Calculated properties

* rhombohedral potassium niobate (R3m, no. 160), +0.75% shear strain between [11-20] and [1-100]: DFT-HSE06 calculated smallest valence-to-conduction band gap at the same k-point 4.895 eV, strain energy 0.200 meV atom⁻¹, shear stress τ 0.661 GPa
* sulfur dioxide (SO2) (P1, no. 1), at 0.5 GPa: HSE06+D3 calculated smallest valence-to-conduction band gap at the same k-point 4.879 eV
* C6H8Br2N2Ni (P2/c, no. 13), on the lattice of C6H8Cl2N2Ni: DFT-HSE06 calculated smallest valence-to-conduction band gap at the same k-point 3.556 eV, harmonic mean of the directional hole effective masses 3.170 m₀
* Mg2Hg2SSe3 (R3m, no. 160): DFT-HSE06 calculated smallest valence-to-conduction band gap at the same k-point 0.906 eV
* InGa3N2Sb2 (Cm), (010) surface, 7.6 Å film: DFT-HSE06 calculated smallest valence-to-conduction band gap at the same k-point 1.366 eV
* carbon dioxide (CO2) (P4_2/mnm, no. 136), at 4 GPa: r2SCANh calculated smallest valence-to-conduction band gap at the same k-point 8.938 eV
* Cu2BiSbS2F4 (Amm2, no. 38): vdW-DF3-opt1 calculated smallest valence-to-conduction band gap at the same k-point 2.080 eV
* antiperovskite Ca3SnO, +1.5% biaxial strain in the (110) plane: DFT-r2SCAN (remark: doubtful: the gap is so narrow that the bands may be crossed or inverted) calculated smallest valence-to-conduction band gap at the same k-point 0.126 eV
* silver plumbite (Ag2PbO2) (C2/c, no. 15), +2.4% biaxial strain in the (010) plane: DD-PBE0 calculated smallest valence-to-conduction band gap at the same k-point 2.549 eV
* Cs2ZnGeCl6 (Fm-3m, no. 225): vdW-DF3-opt1 calculated smallest valence-to-conduction band gap at the same k-point 2.517 eV
* bismuth sulfoiodide (BiSI) (P2_1/m, no. 11): vdW-DF-C09 calculated smallest valence-to-conduction band gap at the same k-point 1.571 eV; vs experiment: BiSI (Pnma): smallest direct gap 1.63 eV (room-temperature photoluminescence peak)
* Ag2CO3 (P21/m), at 5 GPa: DFT-r2SCAN calculated smallest valence-to-conduction band gap at the same k-point 1.618 eV
* strontium platinum oxide (SrPtO3) (R-3, no. 148), (11-20) slab, 11.1 Å film: HISS calculated smallest valence-to-conduction band gap at the same k-point 3.029 eV
* lithium tetrachlorogallate (LiGaCl4) (I-4, no. 82), at 2 GPa: TASK calculated smallest valence-to-conduction band gap at the same k-point 6.516 eV
* TlHfS2Cl (P2_1/m, no. 11), +3% uniaxial strain along [010], other dimensions held: DFT-HSE06 calculated smallest valence-to-conduction band gap at the same k-point 2.289 eV
* ZrSSe (P6_3mc, no. 186): PBE0 calculated smallest valence-to-conduction band gap at the same k-point 2.713 eV
* HgMgTe2 (P63mc): PBE0 calculated smallest valence-to-conduction band gap at the same k-point 1.657 eV
* aluminum selenide (Al2Se3) (Cc, no. 9), +1% biaxial strain in the (001) plane: PBEsol+D3(BJ) calculated smallest valence-to-conduction band gap at the same k-point 1.901 eV; vs experiment: unstrained Al2Se3 (α, monoclinic, Cc): band gap 3.1 eV
* SiGe3N4O2 (P1, no. 1): evGW@r2SCAN calculated smallest valence-to-conduction band gap at the same k-point 6.263 eV
* Pb2Sn4Zn2SeS7 (P1, no. 1): DFT-HSE06 calculated smallest valence-to-conduction band gap at the same k-point 1.670 eV
* BaLaS2F (P4/nmm, no. 129): DFT-HSE06 calculated smallest valence-to-conduction band gap at the same k-point 1.327 eV
* Sr2AsCl (R-3m): DFT (LDA) calculated smallest valence-to-conduction band gap at the same k-point 1.353 eV
* cadmium mercury beryllium telluride (CdHg2BeTe4) (I-4, no. 82): r2SCAN+D3(BJ)-ATM calculated smallest valence-to-conduction band gap at the same k-point 0.839 eV
* chalcopyrite AgAlS2 (I-42d), -1% uniaxial strain along [001]: DFT-HSE06 calculated smallest valence-to-conduction band gap at the same k-point 3.192 eV; vs experiment: unstrained AgAlS2 (chalcopyrite, I-42d): band gap 3.13 eV